LaGdO2 [R-3m] by r2SCAN meta-GGA → E_hull 32 meV per atom, cohesive energy per atom 6.47 eV/atom, D(EF) 0.27 per eV per atom, γ_bare 2.60 mJ/(mol K²), density 8.55 g/cm3
Nb5Pd4Si4 [I4/m] by r2SCAN meta-GGA → E_hull 20 meV per atom, cohesive energy per atom 5.84 eV/atom, D(EF) 0.68 per eV per atom, γ_bare 20.8 mJ/(mol K²), density 8.29 g/cm3
MnFeCoNi [I-4m2] by PBEsol+DMFT → electronic specific heat coefficient Cel/T 68.56 mJ/(mol K²)
Cu(O2)F [C2221] by r2SCAN+rVV10 → E_hull 129 meV per atom, cohesive energy per atom 3.48 eV/atom, D(EF) 0.12 per eV per atom, γ_bare 1.12 mJ/(mol K²), density 4.66 g/cm3
Ca2LaRuO6 [Pc] by r2SCAN meta-GGA → heat capacity Cv at 50 K 32 J/(mol K), heat capacity Cv at 100 K 87 J/(mol K), heat capacity Cv at 200 K 163 J/(mol K), heat capacity Cv at 298 K 200 J/(mol K), heat capacity Cv at 600 K 235 J/(mol K), heat capacity Cv at 1000 K 244 J/(mol K)
Ca2TiIr3Ge4 [P-4m2] by r2SCAN meta-GGA → E_hull 97 meV per atom, cohesive energy per atom 5.23 eV/atom, D(EF) 0.57 per eV per atom, γ_bare 13.3 mJ/(mol K²), density 9.00 g/cm3, heat of formation with spin-orbit effects included -0.650 eV/atom
Sr2Ag3Zn4In [P-4m2] by r2SCAN meta-GGA → E_hull 54 meV per atom, cohesive energy per atom 2.29 eV/atom, D(EF) 0.52 per eV per atom, γ_bare 12.3 mJ/(mol K²), density 6.55 g/cm3
V9Ni2Si [P-3c1], double counting: fixed, bands: r2scan, kelvin: 600 by r2SCAN+DMFT at 600 K with a fixed double counting → magnetic-ion character at the poorer band edge in DMFT, set to 0 if gapless or if a wide band determines the gap 0.00 %, electronic heat capacity coefficient by DMFT 36 mJ/(mol K²)
Th2S3-type titanium(III) oxide (Ti2O3) [Pnma] by r2SCAN+U → average atomic volume at 300 K 9.37 A^3/atom, theoretical density at a temperature of 300 K 5.09 g/cm3, static-lattice bulk modulus 208 GPa, B(0 K) 201 GPa, B(300 K) 197 GPa, isobaric heat capacity at 300 K 94.0 J/(mol K); vs experiment: bulk modulus 296 GPa (powder, synchrotron X-ray diffraction in a diamond anvil cell); Ti2O3 (R-3c): volume 10.44 Å³/atom (diffraction); Ti2O3 (corundum, R-3c): density 4486 kg/m³, or 4.486 g/cm³ (calculated density); Ti2O3 (s-A (low-temperature), R-3c): heat capacity 96.14 J/(mol K) (298 K)
ordered CuTe0.2S0.8 [P-3m1] by PET-MAD, harmonic, on a structure that the potential relaxed and DFT didn't → first phononic band gap edge ratio from a machine-learned interatomic potential (upper/lower, 1 when there is no gap) 1.16, vibrational zero-point energy calculated with a machine learning force field 34.2 meV per atom, MLIP vibrational entropy S_vib at 298 K 66.6 J/(mol K)
TiNb2CN2 [I4/mmm] by PBEsol+DMFT → electronic specific heat coefficient Cel/T 5.412 mJ/(mol K²)
VFeAl [I4mm] by r2SCAN meta-GGA → cohesive energy per atom 4.51 eV/atom, D(EF) 0.72 per eV per atom, γ_bare 5.07 mJ/(mol K²), density 5.77 g/cm3
Zr4AlSi [I422] by r2SCAN meta-GGA → E_hull 17 meV per atom, cohesive energy per atom 5.77 eV/atom, D(EF) 0.75 per eV per atom, γ_bare 10.68 mJ/(mol K²), density 5.76 g/cm3
ScCrN2 [R-3m] by r2SCAN meta-GGA → heat capacity Cv at 50 K 2.8 J/(mol K), heat capacity Cv at 100 K 18.8 J/(mol K), heat capacity Cv at 200 K 52.4 J/(mol K), heat capacity Cv at 298 K 71.6 J/(mol K), heat capacity Cv at 600 K 91.2 J/(mol K), heat capacity Cv at 1000 K 96.4 J/(mol K)
PdAu [Pm-3m] by r2SCAN meta-GGA → E_hull 26 meV per atom, cohesive energy per atom 3.85 eV/atom, D(EF) 0.62 per eV per atom, γ_bare 2.90 mJ/(mol K²), density 15.48 g/cm3, heat of formation with spin-orbit effects included -0.090 eV/atom
LaFeGeSi [P2_1/m] by r2SCAN meta-GGA → E_hull 15 meV per atom, cohesive energy per atom 4.89 eV/atom, D(EF) 0.38 per eV per atom, γ_bare 3.60 mJ/(mol K²), density 6.43 g/cm3